Simulation summary

| compound | space group | theory | ΔE_f [eV/atom] | observed |
|---|---|---|---|---|
| Ni2CuO4 | Cmmm | DFT (r2SCAN) | -0.83 | - |
| Ti2N2IBr | Pmmn | r²SCAN+D4 | -1.52 | - |
| Li3BN2 | P4_2/mnm | DFT (r2SCAN) | -0.96 | formation enthalpy -534 kJ/mol |
| Al2EuLa2O7 | I4/mmm | DFT (r2SCAN) | -3.50 | - |